Computed values

Q: What does r2SCAN give for Au2CuPd2 [C2/m]?
A: The E_form is -0.09 eV atom⁻¹.

Q: What does r2SCAN+rVV10 give for C14H12N4O3S [P21]?
A: The E_form is -0.06 eV atom⁻¹.

Q: What does r2SCAN give for KHgO3C3N3 [Pnma]?
A: The E_form is -0.63 eV atom⁻¹.

Task: estimate the r2SCAN result for full-Heusler Pd2MgSb.
Answer: E_form -0.59 eV atom⁻¹

As measured, Mo3Ge (Pm-3n) has a formation enthalpy of -21 kJ/mol.
Q: What does r2SCAN give for A15 Mo3Ge [Pm-3n]?
A: The E_form is -0.15 eV atom⁻¹.

Q: What does r2SCAN give for zircon-type LuVO4 [I41/amd]?
A: The E_form is -3.25 eV atom⁻¹.

Task: estimate the r2SCAN result for InHf3P [Cmcm].
Answer: E_form -0.68 eV atom⁻¹

Q: What does r2SCAN+rVV10 give for HgBiKSe3 [P21/m]?
A: The E_form is -0.66 eV atom⁻¹.

Task: estimate the revPBE result for Cu2Sc [I4/mmm].
Answer: E_form -0.26 eV atom⁻¹

Q: What does r2SCANh give for beta-tantalum oxide nitride?
A: The E_form is -2.20 eV atom⁻¹.

Task: estimate the r2SCAN+rVV10 result for NaLiTeCl6 [P-31c].
Answer: E_form -1.39 eV atom⁻¹

Task: estimate the r2SCAN+U result for Fe2MgAsO4 [C2/c].
Answer: E_form -1.44 eV atom⁻¹

Task: estimate the RPA@r2SCAN result for TlSnBi [R3m] (remark: doubtful: it includes the strain energy of another functional's geometry).
Answer: E_form 0.06 eV atom⁻¹

Q: What does PBEsol give for Ga2ZnPt3 [P4/mmm]?
A: The E_form is -0.53 eV atom⁻¹.

Task: estimate the r2SCAN+rVV10 result for Au3W2P5 [P21/m].
Answer: E_form -0.07 eV atom⁻¹

Q: What does r2SCAN give for Pd2Sr2Ge [Fdd2]?
A: The E_form is -0.76 eV atom⁻¹.

Experimentally, RuGa2 (Fddd) has a formation enthalpy of -123 kJ/mol (by direct synthesis calorimetry).
Task: estimate the r2SCAN+rVV10 result for RuGa2 [Fddd].
Answer: E_form -0.46 eV atom⁻¹

Q: What does MACE-MPA-0 (machine-learned potential) give for ScCuMg2S4 [I-42m]?
A: The E_form is -1.26 eV atom⁻¹.

Task: estimate the r2SCAN result for NiPd6In5 [Immm].
Answer: E_form -0.47 eV atom⁻¹

Q: What does PET-OMat-S (machine-learned potential) give for AuVTi2 [P4/mmm]?
A: The E_form is -0.26 eV atom⁻¹.

Task: estimate the r2SCAN+rVV10 result for La8As3PTe4 [R-3m].
Answer: E_form -1.91 eV atom⁻¹

Q: What does r2SCAN give for YScPt4Ga2 [P-6m2]?
A: The E_form is -1.11 eV atom⁻¹.

Task: estimate the optB86b-vdW result for SnIn2Rh2 [P-3m1].
Answer: E_form -0.39 eV atom⁻¹

Q: What does r2SCAN+U give for Mn2Sn(PO4)3 [R-3c]?
A: The E_form is -2.23 eV atom⁻¹.

Task: estimate the RPBE result for B11 AuTi [P4/nmm].
Answer: E_form -0.43 eV atom⁻¹

Q: What does r2SCAN+rVV10 give for RaPH [R3m]?
A: The E_form is -0.83 eV atom⁻¹.

Q: What does r2SCAN give for Au5Cr [C2/m] (remark: doubtful: it includes the strain energy of another functional's geometry)?
A: The E_form is -0.04 eV atom⁻¹.

Task: estimate the PET-OMat-S (machine-learned potential) result for Al10TaW [P312].
Answer: E_form -0.16 eV atom⁻¹

Task: estimate the r2SCAN+rVV10 result for U2SbTe [R-3m].
Answer: E_form -0.78 eV atom⁻¹

Task: estimate the r2SCAN result for NiFe3P2 [P-62m].
Answer: E_form -0.38 eV atom⁻¹

Q: What does LDA give for Sc3YO8 [Cm] (remark: doubtful: it includes the strain energy of another functional's geometry)?
A: The E_form is -3.33 eV atom⁻¹.

Task: estimate the LDA result for YZrN2 [P4/mmm].
Answer: E_form -2.13 eV atom⁻¹